compound; space group; system; functional; remark; result; experiment
alpha-O2Te; -; -; G0W0 with the Bethe-Salpeter equation (from r2SCAN); -; "calculated G0W0+BSE optical gap 4.11 eV; lowest G₀W₀-BSE excitation energy at Q = 0 4.18 eV; calculated Eb of the optical-gap exciton 0.48 eV"; optical gap 3.75 eV (α)
orthorhombic C4MoTaW2; No. 25; -; SevenNet-0 (machine-learned potential); -; lowest optical-branch frequency at the BZ center (negative for an imaginary mode) 71.61 cm-1; -
monoclinic Cd2Cl6Zn; No. 12; ultrathin sheet, 2 monolayers; PBE+D3(BJ); -; cleavage energy Ecl 0.20 J m⁻²; -
hexagonal BNb3Pt3Ti2; No. 193; -; r2SCAN; -; ΔEf -0.76 eV/atom; -
cubic Ge3Ir; No. 204; -; r2SCAN; -; "D_calc 8.49 g cm⁻³; energy above the convex hull of competing phases 271 meV atom⁻¹; E_coh per atom 4.62 eV/atom; DOS(EF) 0.74 per eV per atom"; -
3R-AgCoO2; -; -; r2SCAN+rVV10; -; "D_calc 7.67 g cm⁻³; energy above the convex hull of competing phases -106 meV atom⁻¹; E_coh per atom 4.50 eV/atom"; -
ScRhAl; Pnma; -; r2SCAN; -; "D_calc 5.72 g cm⁻³; E_coh per atom 5.32 eV/atom; DOS(EF) 0.57 per eV per atom"; -
orthorhombic BaP4SSi3; No. 24; -; HSE06; -; calculated band gap 0.80 eV; -
calcite-type CNiO3; -; -; r2SCAN; -; "D_calc 4.42 g cm⁻³; energy above the convex hull of competing phases -123 meV atom⁻¹; E_coh per atom 5.57 eV/atom"; density 4.4 g/cm³
hexagonal BP3Zr5; No. 193; -; a learned potential, quasi-harmonic to first order, on a structure that the potential relaxed and DFT didn't; -; "αL (directional avg., 300 K, ML potential) 7.7 ×10⁻⁶ K⁻¹; MLIP-predicted mean CLTE, 300 K to 1000 K 8.4 ×10⁻⁶ K⁻¹; MLIP-predicted mode-averaged Gruneisen parameter at room temperature 1.71; αV KT (300 K, ML potential) 3.80 MPa/K; axial thermal expansivity along a at room temperature using a machine-learned force field 5.9 ×10⁻⁶ K⁻¹; αb (300 K, MLIP) 5.9 ×10⁻⁶ K⁻¹"; -
CaRu3As2; P6/mmm; -; r2SCAN+rVV10; -; calculated band gap 0.00 eV; -
double perovskite Ba2MgO6W; -; -; LDA; -; electron effective mass 1.00 m_e; -
rock-salt SeSr; -; +1.5% isotropic strain within the (001) plane; optB88-vdW; -; calculated smallest valence-to-conduction band gap at the same k-point 2.738 eV; unstrained SeSr (NaCl structure, Fm-3m): smallest direct gap 4.47 eV (2 K, at X)
hexagonal CLa3Y2; No. 194; -; r2SCAN; -; "largest local moment 0.15 μ_B; volume magnetization μ0M 0.04 T; Fermi-level spin polarization magnitude 6 %; magnetic energy difference ΔE = E_other − EFM (lowest-energy other order) 17 meV per magnetic atom"; -
rhombohedral ordered Zr0.5Ti0.5N; No. 166; tin-for-titanium substitution (SnTi), sublattice concentration 1/7; PBE; -; substitution energy 6.11 eV; -
monoclinic Cu2Se4SiTl2; No. 5; -; r2SCAN+rVV10; -; volume per atom 22.7 Å³/atom; -
orthorhombic CSi5; No. 44; -; MACE-MPA-0 (machine-learned potential); doubtful: it relaxed to a cell whose proportions differ from the given one's by over 8%; ΔEf 0.17 eV/atom; -
orthorhombic BaCuS3Sm; No. 63; -; HSE06; -; "D_calc 5.17 g cm⁻³; energy above the convex hull of competing phases -64 meV atom⁻¹"; -
BN; F-43m; -2% biaxial strain in the (111) plane; GLLB-SC; -; electron effective mass 0.39 m_e; -
monoclinic INZr; No. 15; -; r2SCAN+rVV10; -; static dielectric constant ε0 14.8; -
hexagonal ordered CaMg1.5Hg1.5; No. 193; spin-restricted; r2SCAN; -; "D_calc 5.83 g cm⁻³; E_coh per atom 1.62 eV/atom; DOS(EF) 0.506 per eV per atom"; -
orthorhombic PtRuV; No. 44; -; r2SCAN; -; total magnetic moment per atom 0.00 μ_B/atom; -
antifluorite Rb2S; -; -1.6% isotropic strain within the (001) plane; GW (G₀W₀@PBE); -; calculated smallest valence-to-conduction band gap at the same k-point 4.123 eV; -
trigonal As2CaZn2; No. 164; -; PBEsol; -; "lowest optical-branch frequency at the BZ center (negative for an imaginary mode) 66.64 cm-1; average lattice thermal conductivity at room temperature 4.590 W/m-K; κph(300 K) perpendicular to the c axis 5.349 W/m-K; c-axis phonon thermal conductivity κph at room temperature 3.070 W/m-K; orientation-averaged phonon thermal conductivity at room temperature for isotopically pure material 4.636 W/m-K"; -
trigonal AgCuGa; No. 156; -; PBEsol; -; "DOS within ~0.2 eV of EF 0.303 states/eV per atom; ⟨vF⟩ 9.784 10⁵ m/s; Voigt–Reuss–Hill shear modulus 27.92 GPa; aggregate Young's modulus Y (VRH) 77.42 GPa; elastic tensor component C11 151.0 GPa; elastic tensor component C12 104.0 GPa"; -
bcc Ta; -; -; EAM (force field); -; volume per atom 18.0 Å³/atom; volume 18.06 Å³/atom (diffraction)
orthorhombic BaZn; No. 63; -; r2SCAN; -; "D_calc 4.83 g cm⁻³; E_coh per atom 1.94 eV/atom; DOS(EF) 0.819 per eV per atom"; -
double perovskite Ba2MoO6Zn; -; -; HSE06; -; calculated band gap 3.62 eV; -
NiAs-type MgSe; P63/mmc; -; PBE; -; total energy with respect to the NaCl-type structure 6.69 meV atom⁻¹; -
orthorhombic AsHfNi; No. 62; -; r2SCAN; -; ΔEf -0.84 eV/atom; -
tetragonal AlAsIn2P2; No. 119; -; LDA; -; "elastic tensor component C13 57.86 GPa; elastic tensor component C33 101.3 GPa; elastic tensor component C44 45.92 GPa; ν (Hill average) 0.293; Vickers hardness (empirical model) 5.330 GPa; aggregate compressional wave velocity VP 5.132 km/s"; -
monoclinic Cl4CrNa2; No. 14; -; r2SCAN+U fit to orders, Monte Carlo; -; T_N (fit to magnetic configurations) 6 K; Néel temperature 8.5 K (give or take 0.5, from the heat capacity, on a polycrystal)